Simulation summary

Crystal  Space group  Theory  Volume at 300 K [Å³/atom]  Density at 300 K [g/cm³]  Static bulk modulus [GPa]  Bulk modulus at 0 K [GPa]  Bulk modulus at 300 K [GPa]  Heat capacity at constant pressure at 300 K [J/(mol K)]  experimental value
CoSn  P6/mmm, No. 191  r²SCAN  17.31  8.52  108  106  103  48.8  -
zinc blende AlP  -  r²SCAN  20.69  2.33  91  89  89  41.0  density 2.4 g/cm³ (cubic, 300 K), bulk modulus 95 GPa, heat capacity 42 J/(mol K) (298 K)
hexagonal SrAl₂O₄  P6₃, No. 173  r²SCAN  13.87  3.52  87  85  84  122.5  volume 13.96 Å³/atom (diffraction); SrAl2O4 (P21): heat capacity 119.03 J/(mol K) (298 K)
B-Ta2O5  C2/c  r²SCAN  12.05  8.70  129  128  128  130.2  Ta2O5 (Pmmm): volume 12.73 Å³/atom (diffraction); Ta2O5 (phase not stated): heat capacity 135 J/(mol K) (300 K, crystalline material); Ta2O5 (rhombic): density 8.2 g/cm³
Ba₂Nb₅O₉  P4/mmm, No. 123  r²SCAN  13.50  6.79  192  187  184  328  volume 13.29 Å³/atom (diffraction)
In₇AlP₈  F4̄3m, No. 216  r2SCAN+rVV10  24.93  4.49  73  72  71  358  -
ZnS  P3m1, No. 156  r²SCAN  19.75  4.10  78  77  76  45.4  ZnS (16-layer polytype, P63mc): volume 19.78 Å³/atom (diffraction); ZnS (phase not stated): density 4.1 g/cm³; ZnS (sphalerite, F-43m): bulk modulus 75.2 GPa (adiabatic), heat capacity 46.12 J/(mol K)
Be₂TeSe  I4̄2d, No. 122  r²SCAN  20.04  4.65  68  66  66  82.4  -
gadolinium gallium garnet (Gd₃Ga₅O₁₂)  -  r²SCAN  11.97  7.02  174  169  167  390  volume 11.87 Å³/atom (diffraction), density 7.09 g/cm³ (garnet, 293 K), bulk modulus 173.02 GPa (garnet, single crystal, 293 K, Hill average of single-crystal constants, adiabatic, ultrasonic pulse), heat capacity 384 J/(mol K) (garnet, single crystal)
CdIn2S4  Fd-3m  r²SCAN  23.46  4.75  74  72  71  162.4  volume 22.48 Å³/atom (diffraction), density 4.93 g/cm³ (spinel), bulk modulus 78 GPa (powder, high-pressure X-ray diffraction), heat capacity 166.8 J/(mol K) (300 K)
SrRu₂P₂  I4/mmm, No. 139  r²SCAN  18.59  6.28  83  82  81  113.0  -
CdO  Fm3̄m, No. 225  r²SCAN  13.21  8.07  148  144  140  45.4  volume 12.95 Å³/atom (diffraction), density 8.15 g/cm³ (293 K, crystalline), bulk modulus 140 GPa, heat capacity 43.43 J/(mol K) (B1, 298 K)
chalcopyrite AgGaTe₂  -  r2SCAN+rVV10  30.37  5.92  49  49  48  97.2  volume 29.51 Å³/atom (diffraction), density 6.05 g/cm³ (chalcopyrite, X-ray), bulk modulus 41.2 GPa (by x-ray diffraction under pressure, on a powder)
Y₂MgCu₂  P4/mbm, No. 127  r²SCAN  21.85  5.00  65  64  62  125.5  volume 21.76 Å³/atom (diffraction)
YAB (YAl₃(BO₃)₄)  R32, No. 155  r²SCAN  9.09  3.70  196  190  189  294  volume 9.02 Å³/atom (diffraction), density 3.7 g/cm³, heat capacity 274 J/(mol K) (single crystal, 298 K)
TiTaO₄  I4₁md, No. 109  r2SCAN+U  11.50  7.05  225  221  220  114.0  -
Sc₅Pd₄Si₆  Immm, No. 71  r²SCAN  16.79  5.40  130  127  125  344  volume 16.50 Å³/atom (293 K, diffraction)
MgZn₃Se₄  I4̄2m, No. 121  r²SCAN  23.79  4.68  61  60  59  188.8  -
Ru₃Sn₇  Im3̄m, No. 229  r²SCAN  20.95  8.99  120  118  115  247  volume 20.46 Å³/atom (293 K, diffraction), bulk modulus 118.1 GPa (powder, synchrotron X-ray diffraction in a diamond anvil cell below 8 GPa)
GaAl₃As₄  P4̄3m, No. 215  r²SCAN  23.01  4.06  75  74  73  179.2  -
Sr4PtO6  R-3c  r²SCAN  15.06  6.43  104  102  99  235  volume 14.81 Å³/atom (diffraction)
LaSi₃N₅  P2₁2₁2₁, No. 19  r²SCAN  11.97  4.52  174  172  171  136.8  -
Cd₂TeSe  P4̄m2, No. 115  r2SCAN+rVV10  31.52  5.68  48  47  47  97.2  -
GaP  -  r²SCAN  20.39  4.10  88  86  86  43.6  volume 20.24 Å³/atom (diffraction), density 4130 kg/m³ (cubic -43m), bulk modulus 88.8 GPa, heat capacity 43.8 J/(mol K) (298 K)
Ba₂Zr₇O₁₆  R3̄, No. 148  r²SCAN  13.32  5.83  186  182  179  497  -
YPt2B  P6222  r²SCAN  16.42  12.39  170  167  164  88.8  -
Y₄C₃  I4̄3d, No. 220  r²SCAN  17.65  5.26  82  80  78  150.5  -
AsPO₅  P2₁2₁2₁, No. 19  r²SCAN  11.39  3.87  114  113  113  108.5  volume 11.14 Å³/atom (diffraction)
Al₂SbAs  I4̄2d, No. 122  r2SCAN+rVV10  25.92  4.02  66  65  65  89.6  -
GaAl3O6  R-3  r²SCAN  8.88  4.61  251  243  241  168  -
HfTi₂N  Cmmm, No. 65  r²SCAN  14.94  8.01  157  155  153  84.4  -
Al₆Ge₅  R3̄c, No. 167  r²SCAN  20.29  3.91  74  72  71  252  -